DFT results

- SnSc<sub>3</sub>O (Pm-3m): LDA density of states within about 0.2 eV of the Fermi level 0.912 states/eV per atom
- Au<sub>2</sub>Mn (I4/mmm): PBEsol electron phonon coupling lambda (carriers by spin, minority) 0.18, transport electron phonon coupling (carriers by spin, minority) 0.19
- ScNb2O6 (P42/mnm): r2SCAN density 5.07 g/cm³, energy above competing phases 49 meV/atom, cohesive energy 6.89 eV/atom, states at Fermi level 0.19 per eV per atom
- Ni<sub>8</sub>CrV (P4/m): HSE06 lowest optical phonon at the zone centre (negative if imaginary) 142.3 cm⁻¹
- Cs2Se2O5 (Cm): r2SCAN+rVV10 elastic constant (C11) 35.3 GPa, elastic constant (C12) 21.1 GPa, elastic constant (C13) 13.7 GPa, elastic constant (C22) 62.1 GPa, elastic constant (C23) 19.1 GPa, elastic constant (C33) 33.1 GPa
- Ni3Ti-type Pd<sub>3</sub>Zr: r2SCAN volume 16.0 Å³ per atom; vs experiment: volume 15.74 Å³/atom (diffraction)
- YCmO<sub>4</sub> (R-3m): r2SCAN mean interband ε2 from 800 to 2500 nm 7.3
- Mg<sub>2</sub>CaNSb (P4/mmm): LDA onset of strong absorption (10 per μm) 1.178 eV, reflectance at 589 nm 38.58 %, refractive index at 589 nm 4.044, extinction coefficient at 589 nm 0.947, refractive index at 193 nm 1.256, extinction coefficient at 193 nm 2.121
- Ta<sub>3</sub>TiC<sub>4</sub> (Pm-3m): r2SCAN magnetic moment 0.00 μB per atom
- (100) PdCuBiS<sub>3</sub> surface (P2<sub>1</sub>2<sub>1</sub>2<sub>1</sub>), terminated by Bi over Cu, a half layer of S, Bi, 2 Pd, Cu and 6 S, from the bulk band edges: HSE06 surface ionization energy 4.05 eV
- Mn<sub>6</sub>O<sub>7</sub>F<sub>5</sub> (Amm2): r2SCAN+U formation energy -2.27 eV per atom
- Pd3Cu2Ga4 (C2/m): r2SCAN states at the Fermi level per eV per atom of its element (Pd 4d) 0.19, states at the Fermi level per eV per atom of its element (Cu 3d) 0.11, states at the Fermi level per eV per atom of its element (Ga 4s) 0.091, states at the Fermi level per eV per atom of its element (Ga 4p) 0.32